{"compound": "MnCsF4", "space_group": "P4/n, tetragonal", "method": "HSE", "calculated lowest direct bandgap [eV]": 3.62}
{"compound": "W2MoN3", "space_group": "P-6m2", "method": "GGA-PBEsol", "electronic density of states near the Fermi level (within about 0.2 eV) [states/eV per atom]": 0.541, "Voigt–Reuss–Hill shear modulus [GPa]": 167.2, "aggregate Young's modulus Y (VRH) [GPa]": 438.5, "elastic stiffness constant C11 [GPa]": 671.6, "elastic stiffness constant C12 [GPa]": 206.7, "elastic stiffness constant C13 [GPa]": 251.9}
{"compound": "thorium nitride bromide", "space_group": "P4/nmm, tetragonal", "method": "optB86b-vdW", "magnetic moment per atom [μB per atom]": 0.00}
{"compound": "InScN2", "space_group": "P4/mmm, tetragonal", "system": "(110) facet, d_slab = 4.6 Å", "method": "GGA-PBE", "surface IP [eV]": 3.78}
{"compound": "ZrCuKSe3", "space_group": "Cmmm, orthorhombic", "method": "r²SCAN", "ε∞ (r2SCAN)": 8.47}
{"compound": "wurtzite BeTe", "space_group": "P63mc", "system": "-3.6% biaxial strain in the (0001) plane, other dimensions held", "method": "GGA-PBE", "remark": "without LO-TO splitting", "highest Γ-point phonon frequency [cm-1]": 529, "measured": "BeTe (F-43m): highest zone-centre phonon 461 cm⁻¹ (film, Raman scattering)"}
{"compound": "TaAuF8", "space_group": "P-1, triclinic", "method": "r2SCAN+rVV10", "calculated lowest direct bandgap [eV]": 2.61}
{"compound": "ZrAg2Cs2Te4", "space_group": "C222, orthorhombic", "method": "r²SCAN", "density [g/cm^3]": 5.31, "ΔE vs. competing phases [meV per atom]": -50, "E_coh per atom [eV atom⁻¹]": 3.39}